When cubic Zn₃Ti₃N (Fd-3m) is calculated with DFT (r2SCAN), the states at the Fermi level is 0.60 per eV per atom. When cubic Pt(111) on a tetragonal Ta₂Ni(211) substrate, fit 4 is calculated with r²SCAN+rVV10, the work of separation is 6.61 J/m², the shortest distance across is 2.46 Å and the contact potential is 1.50 eV. When triclinic C₁₀H₈F₂O₂ (P1) is calculated with r²SCAN+rVV10, the volume is 9.0 Å³ per atom. As measured, C10H8F2O2 (P1) has a volume of 9.74 Å³/atom (180 K, diffraction). When Ba2V2Te2O11 (P21/m) is calculated with DFT (r2SCAN), the distance to the next valence band is 0.06 eV. We ran DFT (r2SCAN) on VMo15 (Cmmm) (remark: metallic, and in good metals electrons carry most of the heat) and found that its bulk over shear modulus is 2.19, its longitudinal sound speed is 6.58 km/s, its transverse sound speed is 3.50 km/s, its mean sound speed is 3.91 km/s, its Debye temperature is 467 K and its minimum lattice thermal conductivity is 1.2 W/(m K). When monoclinic Zn₆TiZrY₄ (C2/m) is calculated with DFT (PBEsol), the energy of formation is -0.25 eV per atom. When Rhᵢ in cubic Rh₂ZnSe₄ (Fd-3m) (in the growth that favours it most) is calculated with r²SCAN with HSE06 band edges (remark: further charges may be stable), the formation energy with Fermi level at valence band top (charge +1) is 1.48 eV and the formation energy with Fermi level at valence band top (charge 0) is 2.36 eV. When Oᵢ in hexagonal Bi₃TeO₉B (P6₃) is calculated with r²SCAN with HSE06 band edges, the transition level above valence band (+2/+1) is 0.73 eV, the transition level below conduction band (+2/+1) is 3.30 eV, the transition level above valence band (+1/0) is 0.73 eV, the transition level below conduction band (+1/0) is 3.30 eV, the transition level above valence band (0/-2) is 1.74 eV and the transition level below conduction band (0/-2) is 2.29 eV. When a nearest-neighbor S_O–V_Ga pair in β-gallium oxide (C2/m) is calculated with PBE0 (remark: S_O–v_Ga(+5) may not be converged; S_O–v_Ga can rearrange into a lower defect; S_O(+4) may not be converged; the host may rearrange around S_O(+4); v_Ga(+1) can rearrange into a lower defect; the host may rearrange around v_Ga(+1); v_Ga can rearrange into a lower defect), the binding energy (positive if they attract) (S_O(+4) + v_Ga(+1) → S_O–v_Ga(+5)) is 7.35 eV. When a-Hf₀.₅La₀.₃₉Si₀.₁₁O₁.₄₇N₀.₂₂ is calculated with r²SCAN+rVV10 (remark: a learned potential made the glass), the density is 7.47 g/cm³. We ran DFT (r2SCAN) on tetragonal AuNb₂Hf₂ (I4/mmm) and found that its mean Bader basin volume (Hf) is 16.1 Å³, its mean Bader basin volume (Nb) is 19.4 Å³ and its mean Bader basin volume (Au) is 24.9 Å³. When Hᵢ in rhombohedral PdCdF₆ (R-3) is calculated with r²SCAN with HSE06 band edges, the transition level above valence band (+1/0) is 2.45 eV, the transition level below conduction band (+1/0) is 1.63 eV, the transition level above valence band (0/-1) is 3.39 eV and the transition level below conduction band (0/-1) is 0.69 eV. We ran DFT (r2SCAN) on LiBa2AlGe2 (Ibam) and found that its field gradient Vzz (Li) is 0.07 ×10²¹ V/m², its field gradient's asymmetry (Li) is 0.38, its quadrupole coupling size (Li) is 0.067 MHz, its highest NQR line (Li) is 0.034 MHz, its field gradient Vzz (Ba) is 4.10 ×10²¹ V/m² and its field gradient's asymmetry (Ba) is 0.75. When the (110) surface of cubic magnesium silicide (Fm-3m) (Mg₂Si termination above Mg₂Si) is calculated with DFT (r2SCAN), the tensile surface stress averaged over directions is 0.4 N/m. We ran DFT (r2SCAN) on orthorhombic CdCa₂P₂ (Cmc2₁) and found that its strongest infrared line is 222 cm-1, its strongest infrared line's intensity is 541 km/mol, its total infrared intensity is 2664 km/mol and its highest polar longitudinal frequency is 341 cm-1. We ran r²SCAN+U on trigonal Pt₂NiO₆ (P-31m) and found that its rms displacement along one axis at 298 K (Ni) is 0.069 Å, its rms displacement along one axis at 298 K (Pt) is 0.054 Å and its rms displacement along one axis at 298 K (O) is 0.074 Å. When Cs2Au2ZrTe4 (C222) is calculated with r²SCAN+rVV10, the computed band gap is 1.47 eV. When Na4PuMo4O16 (I41/a) is calculated with DFT (r2SCAN), the energy of formation is -2.38 eV per atom. When Sc4Ir3Zn (R-3m) is calculated with DFT (r2SCAN), the interband ε2 (3 eV) is 8.1 and the interband ε2 (5 eV) is 14. We ran r²SCAN+rVV10 on a-(SnO₂)₀.₄₅(ZnO)₀.₂₃(GeO₂)₀.₂₁(SiO₂)₀.₁₁ (remark: a learned potential made the glass) and found that its mean Born charge (Ge) is 3.50 e, its mean Born charge (O) is -1.92 e, its mean Born charge (Si) is 3.40 e, its mean Born charge (Sn) is 3.95 e and its mean Born charge (Zn) is 2.20 e. When Sm_Zn in tetragonal zinc aluminum selenide (I-4) (in the growth that favours it most) is calculated with r²SCAN with HSE06 band edges, the formation energy with Fermi level in mid gap is 1.18 eV. We ran r²SCAN with spin–orbit coupling on electrons in Mg(IO3)2 (P21) and found that its Seebeck coefficient at 300 K (doping 1e+18 per cm³) is -633 μV/K, its Seebeck coefficient at 300 K (doping 1e+19 per cm³) is -435 μV/K, its Seebeck coefficient at 300 K (doping 1e+20 per cm³) is -242 μV/K and its Seebeck coefficient at 300 K (doping 1e+21 per cm³) is -78 μV/K. We ran DFT (LDA) on monoclinic Sc₆N₃S₂O (C2/m) and found that its density of states within about 0.4 eV of the Fermi level is 0.305 states/eV per atom. When orthorhombic Al₂YLa₃ (Pmc2₁) is calculated with DFT (r2SCAN), the interband ε2 (0.5 eV) is 50, the interband ε2 (0.75 eV) is 48, the interband ε2 (1 eV) is 45, the interband ε2 (1.25 eV) is 34, the interband ε2 (1.5 eV) is 31 and the interband ε2 (2 eV) is 23.